AgTlSe2 in R-3m, +1.2% biaxial strain in the (11-20) plane / WC / DOS within ~0.2 eV of EF: 0.651 states/eV per atom / average band velocity magnitude at EF: 5.472 10⁵ m/s
cubic Au₂CoSn in F-43m / PBEsol+SOC / DOS within ~0.2 eV of EF: 0.891 states/eV per atom / maximum spin magnetic moment on a single atom: 1.347 μ_B / largest orbital moment magnitude on any atom: 0.163 μ_B
monoclinic Ni₄Pd₃In₃ in P2/m, lattice fixed to that of Ni₄Cu₃In₃ / PBEsol / DOS within ~0.2 eV of EF: 0.649 states/eV per atom
orthorhombic NbRuIrCo in Pmmm, pressurized to 4.5 GPa / SCAN / DOS within ~0.2 eV of EF: 0.745 states/eV per atom / average band velocity magnitude at EF: 4.292 10⁵ m/s
half-Heusler CuMgBi in F-43m, at 3 GPa / TASK / DOS within ~0.2 eV of EF: 0.071 states/eV per atom
NbAs in P4/nmm / MS1 / DOS within ~0.2 eV of EF: 0.391 states/eV per atom / average band velocity magnitude at EF: 4.021 10⁵ m/s
trigonal MgLaCu₂Sb₂ in P-3m1 / PBEsol+SOC / DOS within ~0.2 eV of EF: 0.360 states/eV per atom
Ir4Zn5 in I4/mmm / r2SCAN / DOS within ~0.2 eV of EF: 0.725 states/eV per atom
monoclinic KAgAsCl₆ in C2 / r2SCAN (remark: doubtful: the average over energy may be far from the value at the Fermi level itself, and can even change the other way) / DOS within ~0.2 eV of EF: 0.581 states/eV per atom
monoclinic Sr₂Ni₂Ru₂Si₃Ge in C2 / r²SCAN+rVV10 / DOS within ~0.2 eV of EF: 0.347 states/eV per atom
tetragonal InSn in P4/mmm, pressurized to 3 GPa / HSE06 / DOS within ~0.2 eV of EF: 0.427 states/eV per atom / average band velocity magnitude at EF: 12.46 10⁵ m/s
L10 FePt in P4/mmm, [100] axis strained by +3%, remaining dimensions unchanged / r2SCAN / DOS within ~0.2 eV of EF: 0.659 states/eV per atom / average band velocity magnitude at EF: 5.002 10⁵ m/s / spin polarization around the Fermi energy: -59.72 % / maximum spin magnetic moment on a single atom: 3.338 μ_B / strain-induced change in total energy: 14.36 meV per atom / longitudinal stress in uniaxial tension (+) or compression (−): 9.891 GPa [experimental value: FePt (P4/mmm): ordered moment = 2.8 μB (for Fe, by neutron diffraction, on a bulk sample)]
orthorhombic BaPd₂Al in Pmmn, (100) slab, 8.6 Å slab / MS-PBEl / DOS within ~0.2 eV of EF: 0.443 states/eV per atom
cubic Mg₂Sc₆O in Fm-3m / PBEsol / DOS within ~0.2 eV of EF: 1.074 states/eV per atom / G_Hill: 43.06 GPa / Hill Young's modulus EH: 106.1 GPa / single-crystal elastic constant C11: 102.7 GPa / single-crystal elastic constant C12: 47.74 GPa / single-crystal elastic constant C44: 58.17 GPa
monoclinic TaSn₂S₄Se₂ in C2/m, ultrathin sheet, 2-layer stack / r²SCAN+D3(BJ)-ATM / DOS within ~0.2 eV of EF: 0.189 states/eV per atom
Ag4RhCu in I422 / r2SCAN / DOS within ~0.2 eV of EF: 0.402 states/eV per atom